First-principles data

r2SCAN meta-GGA run on gamma′-tetrairon nitride finished: average volume per atom = 10.9 Å³/atom; vs lab value: Fe4N (P-43m): volume = 10.89 Å³/atom (diffraction)
r2SCAN meta-GGA run on ZnP2 (space group I4122) finished: average volume per atom = 18.5 Å³/atom; vs lab value: ZnP2 (P43212): volume = 19.82 Å³/atom (diffraction)
r2SCAN meta-GGA run on MoScSbO6 (space group P-1, No. 2) finished: average volume per atom = 19.3 Å³/atom
r2SCAN meta-GGA run on PdScSi2 (space group Cmcm, No. 63) finished: average volume per atom = 16.4 Å³/atom